Simulation summary

| crystal | space group | functional | remark | enthalpy of formation [eV per atom] | measured |
|---|---|---|---|---|---|
| LuPtC2 | P4/nmm, No. 129 | HSE | - | -0.13 | - |
| FeNiSb | P-62m, No. 189 | HSE | not the ground state | -0.06 | - |
| Zr3RhIrAuZn3 | P-6, No. 174 | r²SCAN | - | -0.68 | - |
| Nb4Mn3Be6 | R-3m, No. 166 | r²SCAN | - | -0.12 | - |
| Na6NpO6 | R-3, No. 148 | r2SCAN+U | - | -2.20 | - |
| K3YU2Te6 | C2/m, No. 12 | r2SCAN+rVV10 | - | -1.39 | - |
| Li2AuInCl6 | R3, No. 146 | DFT-LDA | doubtful: it includes the strain energy of another functional's geometry | -1.32 | - |
| ErPO4 (erbium phosphate) | I4_1/amd, No. 141 | PBE0 | - | -3.22 | formation enthalpy -1985 kJ/mol (powder, 298 K, oxide-melt drop solution calorimetry) |
| MgZnSn2As4 | Ama2, No. 40 | MS-PBEl | doubtful: it includes the strain energy of another functional's geometry | -0.22 | - |
| CsCl-type CoFe | - | MACE-MPA-0 (machine-learned potential) | - | -0.06 | - |
| Ag3Sn2Si3P6 | I-43m, No. 217 | r²SCAN | - | -0.17 | - |
| Ba4Mg4Cu3Ag | I4mm, No. 107 | r²SCAN | - | -0.05 | - |
| LuCu2O4 | I4_1/a, No. 88 | r²SCAN | - | -1.88 | - |
| PbNb2O2F8 | P-1, No. 2 | HSE | doubtful: it includes the strain energy of another functional's geometry | -3.02 | - |
| Pd5Te7 | C2/m | r²SCAN | - | -0.25 | - |
| La4IrSn | P2_1/m, No. 11 | r²SCAN | - | -0.68 | - |